Calculated properties

pentamagnesium digallide [Ibam] by DFT (r2SCAN) => volume 20 Å³ per atom [observed: volume = 20.68 Å³/atom (diffraction)]